Crystal; Space group; System; Method; Electronic heat capacity coefficient γ [mJ/(mol K²)]; observed
RuCoCu2Al5 (010); Imm2, orthorhombic; 18.5 Å film; PBEsol+DMFT; 20.277; -
Ti5Pb; Cmmm, orthorhombic; -; PBEsol+DMFT; 21.912; -
Mg4RuZn3; P4/mmm, tetragonal; -; PBEsol+DMFT; 8.088; -
WC-type MoP; -; -1% biaxial strain in the (11-20) plane; PBEsol+DMFT; 2.006; MoP (P-6m2): Sommerfeld coefficient 2.38 mJ/(mol K²) (from the heat capacity, on a single crystal)
hcp Ti; -; -; PBEsol+DMFT; 2.659; Sommerfeld coefficient 3.3 mJ/(mol K²) (normal state)
Y3TiO; Pm-3m; -; PBEsol+DMFT; 21.190; -
CaIrFeP2; I-4m2, tetragonal; -; PBEsol+DMFT; 5.755; -
MoPt; P4/mmm, tetragonal; -; PBEsol+DMFT; 5.118; -
Sc3Rh2In3 (10-10); P-62m, hexagonal; 6.4 Å film; PBEsol+DMFT; 16.008; -
NiSb4Te7; P-3m1, trigonal; at 6 GPa; PBEsol+DMFT; 17.46; -
Pt3Ni; P4/mmm, tetragonal; -0.8% uniaxial strain along [001]; PBEsol+DMFT; 21.172; -
TiCo2Si; -; (110) film, about 8 Å thick, with Rh for the outermost Co; PBEsol+DMFT; 10.440; -
MoSSe; P21/m, monoclinic; on the lattice of ZrSSe; PBEsol+DMFT; 9.825; -
rhombohedral perovskite LaCuO3; -; -1.2% uniaxial strain along [0001]; PBEsol+DMFT; 3.660; -
FePtGa2; P4/mmm, tetragonal; on the lattice of FeNiGa2; PBEsol+DMFT; 5.052; -
RuPt6Ni; P4/mmm, tetragonal; on the lattice of RuIr6Ni; PBEsol+DMFT; 38.528; -
TiMo8; C2/m, monoclinic; -; PBEsol+DMFT; 13.752; -
Sc3RhCo2; I4/mmm; -; PBEsol+DMFT; 9.402; -
Co4Ga3Sn; P4/mmm, tetragonal; -; PBEsol+DMFT; 15.648; -
Ba2CuNi3P8; P-4m2, tetragonal; -; PBEsol+DMFT; 15.71; -
Pt5NiGeSi2; I-4m2, tetragonal; -; PBEsol+DMFT; 6.876; -
NbCo3; I4/mmm, tetragonal; at 1.5 GPa; PBEsol+DMFT; 26.520; -
Ti3O; R-3c, rhombohedral; -; PBEsol+DMFT; 5.516; -
Co4Pt6Ni2CuAu3; P1, triclinic; -; PBEsol+DMFT; 313.4; -